Computed values

Within PET-OMAD-S+D3(BJ) (machine-learned potential), orthorhombic Li2SnTe3 in Imm2 is found to have a lowest Γ-point phonon frequency excluding acoustic modes (imaginary reported as negative) of 20.86 cm-1.

Within DFT-PBEsol, cubic TiWMoIr in F-43m is found to have a lowest Γ-point phonon frequency excluding acoustic modes (imaginary reported as negative) of 125.4 cm-1, an electron-phonon mass enhancement parameter λ of 0.751 and a mean free path of electrons at 300 K of 2.659 nm.

Within DFT-PBEsol, AuPt2Zn in P4/mmm is found to have a lowest Γ-point phonon frequency excluding acoustic modes (imaginary reported as negative) of 88.34 cm-1.

tetragonal cupric oxide (CuO) in P42/mmc ((100) biaxial strain, ε = +1.5%) was studied in DFT-PBEsol, where its lowest Γ-point phonon frequency excluding acoustic modes (imaginary reported as negative) equals 173.0 cm-1.

Within DFT (r2SCAN), tetragonal Ga2GeTe in I-42d ((001) biaxial strain, ε = +1%) is found to have a lowest Γ-point phonon frequency excluding acoustic modes (imaginary reported as negative) of 61.96 cm-1.

Within PET-OMAD-S (machine-learned potential), orthorhombic Cs4AuBr3 in Cmmm is found to have a lowest Γ-point phonon frequency excluding acoustic modes (imaginary reported as negative) of 22.91 cm-1.

Within DFT (r2SCAN), HfSn3Zr4P2 in Fmmm is found to have a lowest Γ-point phonon frequency excluding acoustic modes (imaginary reported as negative) of -158.7 cm-1.

Within PET-OMat-S (machine-learned potential), InGaAl4P2As4 in Cm is found to have a lowest Γ-point phonon frequency excluding acoustic modes (imaginary reported as negative) of 62.78 cm-1.

hexagonal YNiRh in P-6m2 was studied in HISS, where its lowest Γ-point phonon frequency excluding acoustic modes (imaginary reported as negative) equals 125.0 cm-1.

tetragonal TaTiNb4Si4 in P4/m (biaxially strained by +1% in the (001) plane, cell otherwise fixed) was studied in DFT-PBEsol, where its lowest Γ-point phonon frequency excluding acoustic modes (imaginary reported as negative) equals 108.8 cm-1.

Within DFT-PBEsol, rhombohedral RbLaSSe in R3m is found to have a lowest Γ-point phonon frequency excluding acoustic modes (imaginary reported as negative) of 67.48 cm-1, a directionally averaged lattice thermal conductivity κ_L at 300 K of 2.567 W/(m·K), a basal-plane (⊥ c) lattice thermal conductivity at T = 300 K of 3.106 W/(m·K), a phonon thermal conductivity along the c-axis at 300 K of 1.488 W/(m·K), an average κ_L at 300 K (isotopically pure) of 2.595 W/(m·K) and an average high-frequency dielectric constant of 5.114.

tetragonal CdSnSe2 in P4/mmm (using the CdHgSe2 cell parameters) was studied in DFT-PBEsol, where its lowest Γ-point phonon frequency excluding acoustic modes (imaginary reported as negative) equals 42.22 cm-1.

Within PET-MAD-S 1.6+D3(BJ) (machine-learned potential), hexagonal LuHAt2 in P63/mmc (at a pressure of 2 GPa) is found to have a lowest Γ-point phonon frequency excluding acoustic modes (imaginary reported as negative) of 18.55 cm-1.

Within DFT-PBEsol, cubic SrCd5 in F-43m is found to have a lowest Γ-point phonon frequency excluding acoustic modes (imaginary reported as negative) of 42.79 cm-1.

Ruddlesden–Popper Sr3Ti2O7 in I4/mmm (+1.5% shear, axes [100] and [001]) was studied in DFT-PBEsol, where its lowest Γ-point phonon frequency excluding acoustic modes (imaginary reported as negative) equals 82.71 cm-1, its average high-frequency dielectric constant equals 5.439 and its long-wavelength refractive index n_∞ averaged over polarisation directions equals 2.332. Experimentally, unstrained Sr3Ti2O7 (I4/mmm) has an electronic permittivity of 4.7 (powder, infrared reflectivity fit).

Within DFT-PBEsol, monoclinic Cd2La2CuAgP4 in Cm (using the Mg2La2CuAgP4 cell parameters) is found to have a lowest Γ-point phonon frequency excluding acoustic modes (imaginary reported as negative) of 66.43 cm-1.

rhombohedral Ga2AlB2As5 in R3m was studied in PET-OMat-S (machine-learned potential), where its lowest Γ-point phonon frequency excluding acoustic modes (imaginary reported as negative) equals 48.08 cm-1.

Within PET-MAD-S 1.6 (machine-learned potential), orthorhombic W3VCN in Imm2 is found to have a lowest Γ-point phonon frequency excluding acoustic modes (imaginary reported as negative) of 96.50 cm-1.

tetragonal Sc2Zn in I4/mmm was studied in DFT-PBEsol, where its lowest Γ-point phonon frequency excluding acoustic modes (imaginary reported as negative) equals 161.4 cm-1, its ρ_ph(300 K) in the ab plane equals 88.08 μΩ-cm, its ρ_c (phonon-limited, 300 K) equals 71.14 μΩ-cm, its electron-phonon mass enhancement parameter λ equals 0.448 and its mean free path of electrons at 300 K equals 2.201 nm.

Within SevenNet-0 (machine-learned potential), monoclinic Ta6O in C2/m ((001) biaxial strain, ε = +1.2%) is found to have a lowest Γ-point phonon frequency excluding acoustic modes (imaginary reported as negative) of 38.87 cm-1.

Within r²SCAN+rVV10, rhombohedral GaSb3STe5 in R3m is found to have a lowest Γ-point phonon frequency excluding acoustic modes (imaginary reported as negative) of 12.66 cm-1.

Within PET-OMAD-S (machine-learned potential), monoclinic Al4N3P in Pm ((001) biaxial strain, ε = +3%) is found to have a lowest Γ-point phonon frequency excluding acoustic modes (imaginary reported as negative) of 164.6 cm-1.

Within PET-OMAD-S (machine-learned potential), tetragonal WMo2Re in P4/mmm is found to have a lowest Γ-point phonon frequency excluding acoustic modes (imaginary reported as negative) of 118.0 cm-1.

Within PET-OMat-S (machine-learned potential), GdNi2B2C in I4/mmm is found to have a lowest Γ-point phonon frequency excluding acoustic modes (imaginary reported as negative) of 123.3 cm-1.